Crystal & Symmetry & System & Functional & Remark & Result & observed \\
\hline
CdGa4P4S & R3m, No. 160 & missing S atom, defect formation energy minimized over growth conditions & r2SCAN with HSE06 band edges & further charges may be stable & formation energy with Fermi level at valence band top (charge +2) 0.51 eV; formation energy with Fermi level at valence band top (charge 0) 0.79 eV; formation energy with Fermi level at valence band top (charge -1) 2.25 eV; formation energy with Fermi level at valence band top (charge -2) 4.16 eV & - \\
Mg3BiN & Pm-3m & holes & r2SCAN+SOC & The undoped crystal's own electrons and holes change the coefficient by 10 μV/K or more up to 10¹⁸ per cm³ at 900 K, and the second set's often at heavier doping and lower temperature too. Those values hang on the gap, and on giving electrons and holes the same relaxation time. r2SCAN usually makes a gap too narrow. HSE06 gives these bands a gap of 0.80 eV & Seebeck coefficient at 300 K (doping 1e+18 per cm³) 385 μV/K; Seebeck coefficient at 300 K (doping 1e+19 per cm³) 196 μV/K; Seebeck coefficient at 300 K (doping 1e+20 per cm³) 64 μV/K & - \\
Li2VO3(OH) & P21, No. 4 & - & r2SCAN+rVV10 & - & formation energy -2.25 eV per atom & - \\
Ba4Mg2B3C9O15N9 & R3, No. 146 & gap: HSE06, wavelength: 589, thickness: 500 & r2SCAN & - & computed Kane energy of the transition across the least direct gap 0.06 eV & - \\
BaPd4B & Pnma, No. 62 & - & r2SCAN & - & mean Bader charge (Ba) 1.26 e; mean Bader charge (Pd) -0.36 e; mean Bader charge (B) 0.18 e & - \\
cubic PbSe(111) on wurtz-stannite Cu2HgSiS4(010) & - & - & r2SCAN+rVV10 & - & work of separation 0.26 J/m²; shortest distance across 3.23 Å; interface dipole -0.27 eV & - \\
chalcopyrite cadmium silicon arsenide & - & Si-on-As antisite, defect formation energy minimized over growth conditions & r2SCAN with HSE06 band edges & - & formation energy with Fermi level in mid gap 0.84 eV & - \\
SrAu4In4 & P42/nmc, No. 137 & - & r2SCAN & - & mean Bader basin volume (Sr) 22.6 Å³; mean Bader basin volume (Au) 27.8 Å³; mean Bader basin volume (In) 21.0 Å³ & - \\
zinc selenite (ZnSeO3) & P21/c, No. 14 & - & r2SCAN & - & vibrational free energy (50 K) 64 meV/atom; vibrational free energy (100 K) 62 meV/atom; vibrational free energy (200 K) 50 meV/atom; vibrational free energy (298 K) 30 meV/atom; vibrational free energy (600 K) -67 meV/atom; vibrational free energy (1000 K) -250 meV/atom & - \\
Fe7Ir & I4/mmm, No. 139 & - & r2SCAN & - & site moments (Ir) 0.74 μB & - \\
RbPdNp2Se4 & Cmcm, No. 63 & - & r2SCAN+rVV10 & - & nearest neighbours (Pd–Se) 2.51 Å; nearest neighbours (Np–Se) 2.84 Å; nearest neighbours (Rb–Se) 3.28 Å & - \\
Na2SrHgBr6 & R3, No. 146 & - & r2SCAN+rVV10 shifted to the HSE06 gap & - & onset of direct absorption at 1 per μm 3.63 eV; computed onset above band gap 0.15 eV; onset of direct absorption at 10 per μm 3.86 eV; direct absorption at 589 nm 0.00 per μm; efficiency of an ideal solar cell 0.5 μm thick by direct absorption 0.8 % & - \\
Gd(SeO3)Cl & Pnma, No. 62 & - & r2SCAN & - & formation energy -2.18 eV per atom & - \\
Bi3O2Se3 & I4/mmm & - & r2SCAN+SOC & The undoped crystal's own electrons and holes change the coefficient by 10 μV/K or more up to 10¹⁹ per cm³ at 300 K, up to 10²⁰ at 600 K and up to 10²⁰ at 900 K, and the second set's often at heavier doping and lower temperature too. Those values, of which some even have their sign reversed, hang on the gap, and on giving electrons and holes the same relaxation time. r2SCAN usually makes a gap too narrow & undoped carriers of each sign (300 K) 2.1e+18 per cm³; undoped carriers of each sign (600 K) 1.9e+19 per cm³; undoped carriers of each sign (900 K) 5.1e+19 per cm³ & - \\
YCo2Si2 & I4/mmm, No. 139 & under an applied pressure of 5 GPa & PBEsol & - & density of states within about 0.2 eV of the Fermi level 0.542 states/eV per atom & - \\
PrNpO2I2 & P4mm, No. 99 & - & r2SCAN+rVV10 & - & net moment without 4f moments 0.00 μB per formula unit & - \\
Ba8CaAu4 & C2/m, No. 12 & - & r2SCAN & - & quadrupole coupling size (Ca) 0.538 MHz; highest NQR line (Ca) 0.115 MHz & - \\
amorphous Al0.53Si0.35Sr0.12O1.277N0.225 & - & - & HSE06 & a learned potential made the glass & computed gap with tail states 4.420 eV & - \\
NbMoSe5 & P21/m, No. 11 & - & r2SCAN+rVV10 & - & computed band gap 0.00 eV & - \\
BaLaIn & P4/nmm, No. 129 & - & r2SCAN & - & shear modulus 9.2 GPa; Young's modulus 24.3 GPa; Poisson ratio 0.32; density 5.28 g/cm³; hydrostatic bulk modulus 21.8 GPa; universal anisotropy index 1.9 & - \\
ScRh4Sn6 & I-42m & - & r2SCAN & - & unscreened plasma energy of free electrons 2.91 eV; lowest plasmon 14.44 eV; sunlight absorbed by an opaque piece 51 %; daylight through a 10 nm film 21 %; width of hyperbolic range 0.00 eV; mean interband ε2 from 800 to 2500 nm 21 & - \\
HfCo & Immm, No. 71 & - & r2SCAN & - & density 12.5 g/cm³ & - \\
La3SnO & C2/m, No. 12 & - & r2SCAN+rVV10 & metallic, and in good metals electrons carry most of the heat & bulk over shear modulus 2.45; longitudinal sound speed 3.75 km/s; transverse sound speed 1.93 km/s; mean sound speed 2.16 km/s; Debye temperature 209 K; minimum lattice thermal conductivity 0.45 W/(m K) & - \\
(100)-oriented SrPt4Ag surface & F-43m, No. 216 & top layer a half layer of Ag, then 2 Pt & r2SCAN & - & surface energy 1.40 J/m² & - \\
junction between Zn0.4375Cd0.1875Mg0.375Se0.5625Te0.4375 and Zn0.0625Cd0.5625Mg0.375Se, strained to Zn0.0625Cd0.5625Mg0.375Se (001) & - & - & HSE06+SOC & - & electron barrier from the first layer into the second -0.457 eV; hole barrier from the first layer into the second 0.529 eV; computed first layer's gap 2.06 eV; computed second layer's gap 2.13 eV & - \\
Mg4NiO5 & C2/m, No. 12 & - & r2SCAN+U & - & volume 9.2 Å³ per atom & - \\
La3ZnSn2 & Pnma, No. 62 & - & r2SCAN & - & states at the Fermi level 0.38 per eV per atom & - \\
Ba3PtAl10O20 & C2/m, No. 12 & - & r2SCAN & - & electron Frohlich coupling 21.1; hole Frohlich coupling 7.89; mean longitudinal polar phonon 53 meV & - \\
Co5In6 & Immm, No. 71 & - & r2SCAN & - & mean Bader basin volume (Co) 14.3 Å³; mean Bader basin volume (In) 18.2 Å³ & - \\
4H-PbI2 & P63mc & - & r2SCAN+rVV10 shifted to the HSE06 gap & - & refractive index at long wavelengths 2.46; electronic permittivity 6.04; refractive index at 589 nm 2.65; birefringence at long wavelengths 0.039; birefringence at 589 nm 0.056; Abbe number 9.8 & PbI2 (P-3m1): refractive index = 2.7, electronic permittivity = 7.2 (single crystal, in the basal plane, 300 K, spectroscopic ellipsometry) \\
BF2 & P21/c, No. 14 & - & r2SCAN+D3(BJ) & doubtful: two programs disagree under rVV10 & lattice constant a 4.707 Å; lattice constant b 6.353 Å; lattice constant c 6.336 Å & a = 4.826 Å (single crystal, single-crystal X-ray diffraction, on the paper's own axes) \\
Sr3Mn2MoO9 & P-3m1 & - & r2SCAN & - & mean spins with what they induce (Mn) 3.97 μB & - \\